compound & space group & case & method & volume per atom [Å3/atom] & experiment \\
\hline
InB3P3As & Cm & at 4 GPa & r²SCAN & 14.9 & - \\
Ag$_2$Ir$_2$Ca$_3$SrN$_2$ & Cmmm & - & PBEsol & 19.5 & - \\
In$_4$BP$_4$Sb & Imm2 & - & MACE-MPA-0 (machine-learned potential) & 24.8 & - \\
NbGaBr6 & R-3 & - & PET-MAD-S 1.6 (machine-learned potential) & 31.5 & - \\
Mg$_2$KHTe$_2$ & P4/mmm & - & r2SCAN+rVV10 & 25.4 & - \\
beta-gallium monosulfide & - & - & PBE0 & 24.2 & volume 21.57 Å³/atom (diffraction) \\
SnSrK$_2$Te$_4$ & I$\bar{4}$2m & under uniaxial strain of +0.75% in the [100] direction & LDA & 33.4 & - \\
Ga$_3$IrCa$_4$ & Pmm2 & - & r²SCAN & 25.2 & - \\
Ga$_5$Pd$_5$Y$_2$ & Pmmm & - & r²SCAN & 17.4 & - \\
orthorhombic monostrontium ruthenate & - & - & r²SCAN & 12.1 & volume 12.08 Å³/atom (diffraction) \\
In2IrO6 & Pnnm & - & r²SCAN & 13.3 & - \\
Zn$_4$Cu$_5$Ca$_2$ & Fmmm & - & r²SCAN & 16.7 & - \\